Calculated properties

compound, symmetry, case, functional, volume per atom [Å^3/atom], experimental value
Br2Cu3O4Sr2, No. 139, -, DFT (r2SCAN), 18.3, volume = 18.22 Å³/atom (diffraction)
NaW3Te3 (sodium tungsten telluride), No. 12, -, r2SCAN+rVV10, 26.2, -
LN-type O3SnZn, -, +0.75% uniaxial strain parallel to [0001], SevenNet-l3i5 (machine-learned potential), 11.8, -
HfSe2Te2Zr, No. 164, 2:2 superlattice, rev-vdW-DF2, 27.6, -